Calculated properties

NaCl-type GdTe by r²SCAN+rVV10 => absorptive part of the interband relative permittivity at 3 eV 2.1, absorptive part of the interband relative permittivity at 5 eV 9.6
ZrNbC2 (R-3m) by r²SCAN-L => computed electronic band gap 0.00 eV
Sr2TbInS5 (Cmc2_1) by HSE (remark: 4f levels left out) => computed smallest direct gap 2.80 eV
ordered AlP0.75As0.25 (P-4m2), -1% biaxial strain in the (001) plane by GGA-PBEsol => lowest Γ-point phonon frequency excluding acoustic modes (imaginary reported as negative) 90.90 cm⁻¹
TiHf2Ga (P4/mmm) by r²SCAN => mean atomic volume 18.6 Å³/atom
ordered Mg0.8Hg0.2S (R-3m) by HSE => computed lowest direct bandgap 2.257 eV
Zr2VPtN (P4/mmm) by r²SCAN => density of states at the Fermi energy 0.16 per eV per atom
Fe5NiAl6 (Cmmm) by r²SCAN => magnetization M 0.24 μB/atom
ordered Mg2RhGa0.5Al0.5 (P-6m2) by r²SCAN => shear modulus of elasticity 36.9 GPa, E 97.1 GPa, transverse contraction ratio 0.32, theoretical density 4.74 g cm⁻³, K 84.2 GPa, A^U 0.21
Cd3BeSe4 (P-43m), Se_Cd by HSE => ε(+/2+) − Ev 0.20 eV, Ec − ε(+/2+) 1.92 eV, ε(0/+) − Ev 0.56 eV, Ec − ε(0/+) 1.56 eV, ε(2−/0) − Ev 1.79 eV, Ec − ε(2−/0) 0.33 eV
PtCu4Au (Immm) by r²SCAN => reflectance at 450 nm 61 %, reflectance at 550 nm 64 %, reflectance at 633 nm 65 %, reflectance at 650 nm 65 %
TaGeP (P4/nmm) by GGA-PBEsol => N(E) within ~0.2 eV of EF 0.232 states/eV per atom
Y5Zn4Ga (P4/mmm) by r²SCAN => formation energy from the elements -0.45 eV/atom
BeSe (P4_2/mnm) by r²SCAN => optical permittivity ε_opt 5.34, lattice contribution to the permittivity ε_latt 1.99, n 2.31, optical anisotropy Δn 0.028, sub-bandgap reflectance 0.157, electronic polarizability 5.08 Å³ per formula unit [experiment: BeSe (F-43m): electronic permittivity = 6.1]
Pd6Au5As (Immm) by r²SCAN => mean atoms-in-molecules (AIM) basin volume for Pd 15.1 Å3, mean atoms-in-molecules (AIM) basin volume for Au 17.9 Å3, mean atoms-in-molecules (AIM) basin volume for As 13.6 Å3
La6C2NCl3 (C2/m) by r²SCAN => mean atomic volume 23.1 Å³/atom